DFT results

Ta2V4Si3C3 (C2/c, No. 15) was studied in r²SCAN, where its occupation n_5d per Ta atom equals 4.0, its mean energy of the filled tantalum 5d states measured from the Fermi level equals -3.89 eV, its occupation n_3d per V atom equals 4.0, its mean energy of the filled vanadium 3d states measured from the Fermi level equals -2.91 eV, its occupation n_3p per Si atom equals 2.8 and its mean energy of the filled silicon 3p states measured from the Fermi level equals -4.26 eV.
Within r²SCAN, CuAsSe (P-3m1) is found to have a lowest Γ-point phonon frequency excluding acoustic modes (imaginary reported as negative) of 50.61 cm⁻¹.
K (Im-3m, No. 229) was studied in r²SCAN, where its volume-normalized absorption cross section of a small nanosphere in water (400–700 nm) equals 89 μm²/μm³ and its volume-normalized absorption cross section of a small nanosphere in water (700–1350 nm) equals 11 μm²/μm³.
Within r²SCAN, ZrNiAl2 (Cmcm, No. 63) is found to have an electric field gradient (EFG) Vzz at zirconium nuclei of -5.50 ×10²¹ V/m², an electric field gradient asymmetry η at the zirconium nucleus of 0.45, an abs(CQ) for Zr of 23.4 MHz, a highest Zr NQR frequency of 6.78 MHz, an electric field gradient (EFG) Vzz at nickel nuclei of 4.04 ×10²¹ V/m² and an electric field gradient asymmetry η at the nickel nucleus of 0.29.
Within r²SCAN+rVV10, La3FeGe (P4mm, No. 99) is found to have an electronic DOS in a window of about ±0.2 eV centered on the Fermi energy of 0.457 states/eV per atom.
An Ag-on-Cu antisite defect (AgCu) in AgCu2NbSe4 (P-42m, No. 111) (in the growth that favours it most) was studied in r²SCAN+rVV10 with HSE06 band edges, where its energy of defect formation with the Fermi level at the gap centre equals 0.16 eV.
Within r²SCAN, O3-type NaCrS2 (R-3m) is found to have a heat of formation of -1.27 eV per atom.
Experiment gives Be4Si2O7(OH)2 (Cmc21) a bulk modulus of 72 GPa (bertrandite, high-pressure X-ray diffraction). Within DFT-LDA, Be4Si2O7(OH)2 (Cmc21, No. 36) is found to have a compression modulus of 71 GPa.